Computed values

Cl11 Hg5 Tl1 (space group #12) by r2SCAN+rVV10 => highest Γ-point phonon frequency without LO–TO splitting 354 cm⁻¹, dominant Raman peak position (120–400 cm⁻¹ window) 288 cm⁻¹, Raman scattering efficiency of the strongest peak in the 120–400 cm⁻¹ range 852.6 10⁻⁹ per cm and steradian, total Raman efficiency S_tot in the 120–400 cm⁻¹ window without LO lines 1179.4 10⁻⁹ per cm and steradian, fraction of the full spectrum's integrated Raman intensity due to the strongest line from 120 to 400 cm⁻¹ 44 %
Br1 Cu1 Te2 (space group #14) by r2SCAN+D4 => magnetic moment 0.00 Bohr magnetons per atom
chalcopyrite CuGaSe2 by PBE => atomic volume 22.6 Å³ per atom [experiment: volume 21.76 Å³/atom (293 K, diffraction)]
CrVO4-type VPO4 (space group Cmcm) by r2SCAN+U+rVV10 => atomic volume 10.6 Å³ per atom [experiment: volume 10.65 Å³/atom (diffraction)]
C (space group #166) by r2SCAN+rVV10 => atomic volume 8.9 Å³ per atom [experiment: C (Fd-3m): volume 5.67 Å³/atom (303 K, diffraction)]
Ba1 F1 Li1 S1 (space group #129) by evGW0 from r2SCAN => minimum direct band gap (evGW0) 6.00 eV
TiIrSn (space group F-43m) by r2SCAN => density ρ 10.14 g cm⁻³, E_coh 5.69 eV per atom, DOS at the Fermi level 0.86 per eV per atom
CrB-type NbB, +3.38% [010]/[001] shear strain by r2SCAN => D(E) averaged from about 0.2 eV below to about 0.2 eV above E_F 0.228 states/eV per atom, mean magnitude of the group velocity on the Fermi surface 6.055 10⁵ m/s, isotropically averaged Drude plasma energy 4.883 eV, ρ_0λ averaged over transport directions 14.37 10⁻¹⁶ Ω m², E_strain 8.002 meV atom⁻¹, shear stress 6.679 GPa
La2 Ni1 O6 Tc1 (space group #14) by r2SCAN+U => magnetic moment 0.00 Bohr magnetons per atom
Cl3 In1 Mg1 (space group #221) by r2SCAN => formation energy per atom -1.67 eV per atom
Al1 Fe1 Mn1 O4 (space group #62) by r2SCAN => largest atomic spin magnetic moment 4.440 Bohr magnetons
Cu3Au-type Pt3Sn by PBE => formation energy per atom -0.35 eV per atom [experiment: formation enthalpy -200.8 kJ/mol, or -0.5204 eV/atom (298 K, direct calorimetry)]
B2 Hf2 O7 (space group #71) by PBE => formation energy per atom -2.83 eV per atom
rock-salt NbC, -1.2% uniaxial deformation along [110] by MEAM (force field) => atomic volume 11.8 Å³ per atom [experiment: unstrained NbC (Fm-3m): volume 11.16 Å³/atom (diffraction)]
Na1 Nb3 O8 (space group #221) by r2SCAN => magnetic moment 0.00 Bohr magnetons per atom
CsCuZnF6 (space group Imma) by PBE => formation energy per atom -2.07 eV per atom